YPd2Sn (Fm-3m): theory against experiment

Volume: calculated: DFT (PBE) 19.65 Å³/atom; DFT (LDA) 18.21 Å³/atom; DFT (PBEsol) 18.74 Å³/atom; HSEsol 18.66 Å³/atom; LAK 20.45 Å³/atom; PET-OMat-S (machine-learned potential) 19.61 Å³/atom; optB88-vdW 19.94 Å³/atom; WC 18.94 Å³/atom; r2SCAN+SOC 19.23 Å³/atom; BEEF-vdW 19.96 Å³/atom; hybrid DFT (HSE06) 19.24 Å³/atom; SOGGA 18.54 Å³/atom; DFT (r2SCAN) 19.24 Å³/atom; r2SCAN+rVV10 18.98 Å³/atom | expt.: 18.96 Å³/atom (diffraction)
Resistivity at 300 K: calculated: PBEsol+SOC 94 μΩ cm; DFT (r2SCAN) 100 μΩ cm | expt.: 70.45 μΩ cm (polycrystal, 300 K, ac van der Pauw four-probe)
Debye temperature: calculated: DFT (r2SCAN) 192 K; PET-OMAD-S (machine-learned potential) 216.1 K | expt.: 210 K (cubic L21 Heusler, ceramic, calorimetric, relaxation calorimetry); 165 K (calorimetric, specific heat)
Band gap: calculated: revTPSS 0.00 eV; DFT (PBEsol) 0.00 eV; mBEEF 0.00 eV; DFT (LDA) 0.00 eV; r2SCAN+rVV10 0.00 eV; HSEsol 0.00 eV; DFT (r2SCAN) 0.00 eV; BEEF-vdW 0.00 eV; AM05 0.00 eV; optB88-vdW 0.00 eV; LAK 0.00 eV; DFT (PBE) 0.00 eV; hybrid DFT (HSE06) 0.00 eV; SOGGA 0.00 eV | expt.: 0 eV (a metal, no gap)
Electron-phonon coupling: calculated: linear response in PBEsol 1.37; DFT (r2SCAN) 1.91; PBEsol+SOC 1.43 | expt.: 0.7 (polycrystal, by McMillan's formula, inverted McMillan formula from Tc and the Debye temperature)
Lattice constant a: calculated: DFT (PBEsol) 6.694 Å; DFT (r2SCAN) 6.752 Å | expt.: 6.716 Å (polycrystal, powder X-ray diffraction); 6.702 Å (diffraction); 6.719 Å (diffraction)